DFT results

With DFT-HSE06, we obtain for Mn2FeMoO6 (R3) (remark: doubtful: the run may have ended in a false, metastable or unconverged electronic or spin state) a largest spin moment on one atom of 4.397 μB. Measurements on Mn2FeMoO6 (R3) find an ordered moment of 4 μB (for Mn, 10 K, powder neutron diffraction).

With DFT-HSE06, we obtain for KU2Se6 (Immm) a largest spin moment on one atom of 1.911 μB.

With AM05, we obtain for NiZrF6 (Fm-3m) (+0.75% biaxial strain in the (001) plane) a largest spin moment on one atom of 1.705 μB, an energy relative to the unstrained cell of 1.368 meV/atom and a mean in-plane stress, positive in tension of 1.707 GPa.

Calculations on the (101) surface plane of Rb2OsCl4Br2 (I4/mmm) (11.6 Å film) with DFT-HSE06 yield a largest spin moment on one atom of 1.640 μB.

With DFT (LDA), we obtain for SrCuCl4 (I4/mcm) (remark: not the ground state) a largest spin moment on one atom of 0.410 μB.

Calculations on KYFeCl6 (P312) with DFT-PBEsol yield a largest spin moment on one atom of 3.485 μB.

Calculations on a sheet of NpI3 with PBEsol+U yield a largest spin moment on one atom of 3.848 μB.

With rMS-RPBEl, we obtain for stannite-type Cu2CoSiS4 (remark: not the ground state) a largest spin moment on one atom of 2.341 μB.

With r2SCANh, we obtain for FrOsF6 (R-3m) (-2% biaxial strain in the (10-10) plane) a largest spin moment on one atom of 1.706 μB, an energy relative to the unstrained cell of 1.585 meV/atom and a mean in-plane stress, positive in tension of -0.674 GPa.

Calculations on the (110) surface plane of cobalt pyrophosphate (C2/m) (15.0 Å film) with LDA+U yield a largest spin moment on one atom of 2.656 μB.

Calculations on Ca2IrGaO6 (C2/m) (+1.5% biaxial strain in the (010) plane, other dimensions held) with DFT-HSE06 yield a largest spin moment on one atom of 1.230 μB.

With DFT-HSE06, we obtain for RbAmO2F2 (R-3m) (+0.75% biaxial strain in the (11-20) plane) a largest spin moment on one atom of 3.517 μB.